First-principles data

At the DFT-HSE06 level, Ni substituting for Ga (NiGa) in gallium(III) phosphide shows a zero-phonon line for hole capture in charge state -2 of 1.72 eV, a relaxation energy for hole capture in charge state -2 of 0.16 eV, a mean phonon energy ħω for hole capture at q = -2 of 29 meV, a lower-bound Huang-Rhys factor for capture of a hole by the defect with charge -2 of 5.5, a classical hole capture barrier from the configuration coordinate diagram (initial charge -2) of 3.82 eV and a PL peak position for radiative hole capture by the -2 charge state of 1.56 eV.
At the DFT-r2SCAN level, Ta₆Mo₃Fe [P2₁/m] shows a D(EF) with spin-orbit interaction of 0.63 per eV per atom.
At the r2SCAN+U level, Zn₂Co₃O₈ [P6₃mc] shows a bulk modulus K of 179 GPa.
According to DFT-r2SCAN, a (001)-oriented Tutton salt Tl₂Zn(SO₄)₂·6H₂O surface (terminated by H (out of OH₂) over a half layer of H, OH (out of OH₂), 2 O, H, Tl, O, SH, O, O, H, ZnO₂, H, O, O, SH, O, Tl, H, 2 O, OH₂, 2 H, OH₂ and 2 O) has a perpendicular relaxation of the outermost hydrogen atoms away from the slab's central plane of -0.98 Å.
At the WC level, BaSrCaMgCd₂Sb₂As₂ [Cm] (1/1 SL) shows a theoretical energy band gap of 0.3 eV.
At the RPA@r2SCAN level, HfPd₅ [Cmmm] shows a ΔHf of -0.7 eV atom⁻¹.
According to DFT-PBEsol, Mg₂Zn₃S₅ [Imm2] (-0.5% uniaxial deformation along [010]) has a CBM effective mass of 0.20 m_e.
At the DFT-HSE06 level, Li₂ScZrSb₈O₁₅N [C2] shows a theoretical energy band gap of 3.0 eV.
At the DFT-r2SCAN level, Sr₂CaGa₄ [Immm] shows a N_4d(EF) of Sr in states/(eV·Sr atom) of 0.44, a N_3d(EF) of Ca in states/(eV·Ca atom) of 0.40, a N_4s(EF) of Ga in states/(eV·Ga atom) of 0.006 and a N_4p(EF) of Ga in states/(eV·Ga atom) of 0.60.
According to DFT-r2SCAN, LaPtIn4 [Cmcm] has a mean atomic volume of 24 A^3/atom.
At the DFT-r2SCAN level, distrontium titanate [P2₁/c] shows a ΔHf of -3.3 eV atom⁻¹. When Sr2TiO4 (I4/mmm) is measured, the formation enthalpy is -3.387 eV/atom (298 K, Kubaschewski's thermochemical tables).
According to DFT-r2SCAN, Tm₂CrS₄ [Pca2₁] (remark: 4f levels left out) has a spontaneous polarisation of 9.5 μC/cm2, an upper bound on the polarization switching barrier of 3.2 meV/atom, a polar well depth ΔE per atom (upper bound) of 1.4 meV/atom, an upper limit on the intrinsic ferroelectric switching field Esw of 9.5 MV/cm and a total-energy difference E(nonpolar reference) − E(polar) of 1.4 meV/atom.
According to DFT-HSE06, SrAl2Cl8 [I41/acd] has a theoretical smallest direct gap of 7.09 eV and a theoretical SOC-corrected band gap of 7.08 eV.
At the DFT-r2SCAN level, MgAs₂O₆ [P6₃/mcm] (at 600 kelvin) shows a median mean free path (MFP) of heat-conducting phonons of 13 nm, a median speed of heat-carrying phonons of 4.7 km s⁻¹ and a median heat-carrier lifetime of 2.7 ps.
According to DFT-r2SCAN, GaSnIrS₂ [Cm] has a powder SHG coefficient of 105 pm/V, a maximum SHG coefficient d for parallel pump and harmonic polarizations of 161 pm/V and a Miller coefficient of 0.092 pm/V.
According to DFT-r2SCAN, ZrTiCu2Ge4 [P4mm] has a N_4d(EF) of Zr in states/(eV·Zr atom) of 0.81, a N_3d(EF) of Ti in states/(eV·Ti atom) of 1.16, a N_3d(EF) of Cu in states/(eV·Cu atom) of 0.14, a N_4s(EF) of Ge in states/(eV·Ge atom) of 0.019 and a N_4p(EF) of Ge in states/(eV·Ge atom) of 0.25.